Calculated properties

Compound; Symmetry; Case; Method; Result; experiment
monoclinic C7H5Cl2NS; P21/c, No. 14; -; HSE; "calculated smallest direct band-gap energy Eg,dir 3.82 eV; calculated band gap including spin-orbit coupling 3.79 eV"; -
triclinic SnK2Se3; P-1, No. 2; -; r²SCAN+rVV10 and r²SCAN; "Fröhlich polaron constant α of conduction electrons 1.66; polaron binding energy for electrons 34 meV; e⁻ polaron eff. mass 0.54 m_0; hole Fröhlich coupling constant 3.88; polaron binding energy for holes 83 meV; average ħω_LO 20 meV"; -
cubic manganese monogermanide (MnGe); P213, No. 198; under 15 GPa pressure; r²SCAN; "lattice parameter along the a axis 4.619 Å; density 8.601 g cm⁻³; average distance from each atom to its closest neighbor 2.362 Å; shortest Ge–X distance (X in the first shell) 2.362 Å; longest Ge–neighbour distance in the first coordination sphere 2.858 Å; relative volume change -10.92 %"; MnGe (cubic B20, P213) at ambient pressure: a = 4.795 Å (300 K, synchrotron powder X-ray diffraction)
tetragonal BeZnSi2N4; I-4, No. 82; -; r²SCAN; "density 4.18 g cm⁻³; energy above the convex hull of competing phases 51 meV/atom; energy of cohesion 5.35 eV per atom"; -